orthorhombic indium dibromide (InBr₂) in Pnna by r2SCAN -> length of lattice vector a 7.982 Å, b 10.41 Å, unit cell dimension c 10.53 Å; vs measured: a = 7.976, b = 10.366, c = 10.388 Å (single crystal, single-crystal diffraction, on the paper's own axes)
tetragonal Bi₂PdY in P4/nmm by PBEsol -> length of lattice vector a 4.577 Å, unit cell dimension c 9.304 Å, ρ_calc 10.45 g/cc, nearest-neighbor distance averaged over all atoms 2.987 Å, separation of the closest pair of atoms 2.795 Å
tetragonal pentatantalum trisilicide by r2SCAN+D4 -> length of lattice vector a 6.518 Å, unit cell dimension c 11.835 Å; vs measured: a = 6.513 Å (T2, tetragonal)
rhombohedral tellurium disulfide (TeS₂) in R-3m, -3% biaxial strain in the (0001) plane by HSE06+D3 -> length of lattice vector a 3.658 Å, unit cell dimension c 18.75 Å, ρ_calc 4.396 g/cc, nearest-neighbor distance averaged over all atoms 2.630 Å, shortest bond length from S to its first coordination sphere 2.630 Å, longest S bond length in the first coordination shell 2.630 Å
rock-salt lutetium nitride by PBEsol -> length of lattice vector a 4.711 Å; vs measured: a = 4.765 Å (rocksalt)
hexagonal HfK₂H₆ in P-62m, +1% biaxial strain in the (0001) plane by r2SCAN -> length of lattice vector a 6.381 Å, unit cell dimension c 3.251 Å, ρ_calc 3.805 g/cc, nearest-neighbor distance averaged over all atoms 2.147 Å, shortest bond length from K to its first coordination sphere 2.674 Å, longest K bond length in the first coordination shell 2.750 Å
SnGe4C in Cm, -0.5% uniaxial strain along [001] by r2SCAN -> length of lattice vector a 12.82 Å, b 3.829 Å, unit cell dimension c 5.466 Å, ρ_calc 5.737 g/cc, nearest-neighbor distance averaged over all atoms 2.207 Å, shortest bond length from C to its first coordination sphere 1.991 Å
monoclinic Zn₄Sr₃Si₂ in C2/m, +0.75% biaxial strain in the (001) plane by r2SCAN -> length of lattice vector a 11.80 Å, b 4.346 Å, unit cell dimension c 8.743 Å, ρ_calc 4.380 g/cc, nearest-neighbor distance averaged over all atoms 2.752 Å, shortest bond length from Sr to its first coordination sphere 3.283 Å
trigonal Mn₂SrSb₂ in P-3m1, substitutional germanium on the antimony site (GeSb), 1 in 12 by r2SCAN -> length of lattice vector a 4.540 Å, unit cell dimension c 7.779 Å, mean dopant-site bond length (CN = 4) 2.596 Å, change in average atomic volume -1.762 %
tetragonal AlGaCu₂Pd₂Zr₂ in P-4m2, substitutional indium on the palladium site (InPd), 25% In by r2SCAN -> length of lattice vector a 4.484 Å, unit cell dimension c 6.494 Å, mean dopant-site bond length (CN = 8) 2.882 Å, change in average atomic volume 3.585 %
tetragonal B₂PAs in I-42d by PBEsol -> length of lattice vector a 4.650 Å, unit cell dimension c 9.285 Å, ρ_calc 4.219 g/cc, nearest-neighbor distance averaged over all atoms 1.987 Å, shortest bond length from As to its first coordination sphere 2.067 Å, longest As bond length in the first coordination shell 2.067 Å
monoclinic NbSr₂N₃ in C2/c, -1% biaxial strain in the (001) plane by HSE06 -> length of lattice vector a 5.953 Å, b 11.12 Å, unit cell dimension c 12.64 Å, ρ_calc 4.931 g/cc, nearest-neighbor distance averaged over all atoms 2.132 Å, shortest bond length from Sr to its first coordination sphere 2.578 Å; vs measured: NbSr2N3 (C2/c): a = 5.986, b = 11.227, c = 12.546 Å (cell quoted from ICSD 51028, on the paper's own axes)
wurtzite-stannite HgCu₂SiS₄, substitutional antimony on the copper site (SbCu), 1 in 8 by r2SCAN -> length of lattice vector a 7.589 Å, b 6.514 Å, unit cell dimension c 6.498 Å, change in average atomic volume 4.432 %
orthorhombic CdGePAs in I2₁2₁2₁ by r2SCAN -> length of lattice vector a 5.825 Å, b 5.908 Å, unit cell dimension c 11.08 Å, ρ_calc 5.067 g/cc, nearest-neighbor distance averaged over all atoms 2.429 Å
β-pyrochlore Os₂CsO₆ by vdW-DF3-opt2 -> length of lattice vector a 10.178 Å; vs measured: a = 10.148 Å (beta-pyrochlore, cubic, 300 K, powder XRD)
tetragonal Pd₃Ti₂Mg in P4/mmm by r2SCAN -> length of lattice vector a 2.903 Å, unit cell dimension c 11.05 Å, ρ_calc 7.834 g/cc, nearest-neighbor distance averaged over all atoms 2.743 Å